Calculated properties

compound, symmetry, case, method, remark, result, lab value
"interface of HgZnSe (50% Hg) with CdS, coherently strained to (110)-oriented InP", -, -, HSE06 + spin-orbit coupling, -, conduction band discontinuity ΔEc (positive if higher in CdS) 0.433 eV; valence band discontinuity ΔEv (positive if higher in Hg0.5Zn0.5Se) 0.804 eV; computed energy gap of Hg0.5Zn0.5Se 0.850 eV; computed energy gap of CdS 2.087 eV, -
Rh4SnSb3, Pm, -, DFT-r2SCAN, "metallic, and in good metals electrons carry most of the heat", B/G 2.37; compressional wave velocity 4.78 km/s; transverse sound velocity 2.48 km/s; average elastic wave velocity vm 2.78 km/s; T_Debye 313 K; theoretical minimum κL 0.78 W m⁻¹ K⁻¹, -
Rh2Ir3, I4/mmm, -, DFT-r2SCAN, -, Drude plasma frequency 9.26 eV; square root of the mean-square Fermi velocity 6.70 ×10⁵ m/s; interconnect figure of merit ρλ 4.05 ×10⁻¹⁶ Ω m²; min. plasma freq. 8.62 eV; largest principal plasma frequency 9.56 eV; ρ × λ (best axis) 3.74 ×10⁻¹⁶ Ω m², -
Nd2Cu(SO4)2(TeO3)2, P-1, -, DFT-r2SCAN, -, rms displacement of Te along the a axis at 298 K 0.076 Å; rms displacement of Te along the b axis at 298 K 0.088 Å; 298 K rms displacement ⟨u_c²⟩^(1/2) of tellurium atoms 0.083 Å; rms displacement of S along the a axis at 298 K 0.093 Å; rms displacement of S along the b axis at 298 K 0.083 Å; 298 K rms displacement ⟨u_c²⟩^(1/2) of sulfur atoms 0.086 Å, -
Mo2IrZn, P4/mmm, -, DFT-HSE06, without LO-TO splitting, highest phonon wavenumber at q = 0 (without LO–TO splitting) 248 1/cm, -
La-Mg-Ag compound LaMg4Ag5, P4/mmm, -, DFT-r2SCAN, -, compression modulus 65 GPa, -
FeSi, Pm-3m, -, DFT-PBEsol, -, compression modulus 261 GPa, "bulk modulus = 225 GPa (powder, experimental equation of state to 67 GPa)"
MgZn4O5, Cmc21, -, DFT-HSE06, -, computed band gap Eg 3.01 eV, "Zn0.8Mg0.2O (alloy, wurtzite, P63mc): optical gap = 3.75 eV (film, 300 K, nominal composition, Mg fraction 0.1725 by EDX, Tauc plot of absorption)"
Mg3SiO4F2, Pnma, -, DFT-r2SCAN, -, rms displacement of Mg along the a axis at 298 K 0.071 Å; rms displacement of Mg along the b axis at 298 K 0.073 Å; 298 K rms displacement ⟨u_c²⟩^(1/2) of magnesium atoms 0.072 Å; rms displacement of Si along the a axis at 298 K 0.064 Å; rms displacement of Si along the b axis at 298 K 0.062 Å; 298 K rms displacement ⟨u_c²⟩^(1/2) of silicon atoms 0.054 Å, -
holmium iron silicide (HoFe2Si2), I4/mmm, -, "r2SCAN, for the best-conducting or the mean polarisation", above a zero of ε1 at 1.92 eV that is too damped to count, ħω_p of the lowest plasmon (most conductive polarisation or polarisation average) 17.13 eV, -
Ti-V-Ru compound TiV5Ru6, Immm, -, r2SCAN + spin-orbit coupling, -, spin magnetization μ₀M 0.27 T, -
C14H19NO5, P-1, -, r2SCAN+rVV10, -, electron occupation of the 2p subshell per nitrogen atom 3.2; occupied N 2p band center relative to the valence band maximum -4.64 eV, -
RbHS, Cmcm, at 6 GPa, r2SCAN+D3(BJ)-ATM, -, softest optical mode frequency at q = 0 (negative if unstable) -189.7 1/cm; mean clamped-ion dielectric constant 3.341; directionally averaged long-wavelength refractive index 1.828, -
TlMgFeCl5, C2/c, -, r2SCAN+U+rVV10, -, magnitude of ms(Fe) with SOC 3.51 Bohr magnetons, -
stishovite (SiO2), P4_2/mnm, -, r2SCAN's bands fitted to HSE06's (with spin-orbit coupling), -, E_CBM − E_VBM of the bands used (HSE06+SOC) 7.66 eV, -
Mo-Ag-Ni compound MoAgNi2, I4/mmm, -, LAK, -, DOS within ~0.2 eV of EF 1.044 states/eV per atom; Fermi velocity averaged over the Fermi surface 2.320 10⁵ m/s, -